Simulation summary

With r2SCAN+rVV10, we obtain for Ca(111) grown on CdSiAs2(110) (remark: this method failed a lab check: work of separation) a work of separation of 1.78 J/m².

With r2SCAN, we obtain for Ti5NbC6 (C2/m) a permittivity at 633 nm (ε1) of 10 and a permittivity at 633 nm (ε2) of 18.

With r2SCAN, we obtain for Zn4SiGe3O12 (R3) a volume of 9.2 Å³/atom.

Calculations on La2CuCrO6 (P-1) with r2SCAN+U yield a density of 6.81 g/cm³ and an energy above competing phases of 41 meV/atom.

With r2SCAN, we obtain for the (0001) surface of V3AlC2 (P63/mmc) (ending in V over C) a work function of 4.65 eV.

Calculations on Zn2Ga2O5 (P-1) with r2SCAN yield a net moment of 0.00 μB/atom.

With r2SCAN, we obtain for Cu6TaNbS8 (P-4m2) (remark: signs depend on the cell's orientation) a piezoelectric strain coefficient (d15) of -5.0 pC/N and a piezoelectric strain coefficient (d31) of -2.5 pC/N.

Calculations on RuAl(110) grown on LaSb5O12(10-14) with r2SCAN+rVV10 yield a shortest distance across of 1.74 Å.

Calculations on NiCr2S4 (C2/m) with r2SCAN yield an energy above hull of 10 meV/atom, a cohesive energy of 4.24 eV/atom and a density of 4.28 g/cm³.

Calculations on Ca3AsF3 (P21/m) with r2SCAN+D3(BJ)-ATM (remark: doubtful) yield a mean electronic relative permittivity of 3.926 and a long-wavelength refractive index (mean over directions) of 1.981.

With r2SCAN, we obtain for TaNi2Pt5 (Pbam) a sizes of spin moments (with spin-orbit coupling, Ni) of 0.53 μB.

When TeO2 (alpha, tetragonal paratellurite, P41212) is measured, the electronic permittivity is 5.38 (single crystal, along c, 300 K, FT-IR reflectance). With HSE06, we obtain for tellurium dioxide (TeO2) (Fdd2) an electronic permittivity of 4.04, a lowest optical vibration at Γ of 133 cm⁻¹ and a highest vibration at Γ, with the longitudinal shift of 791 cm⁻¹.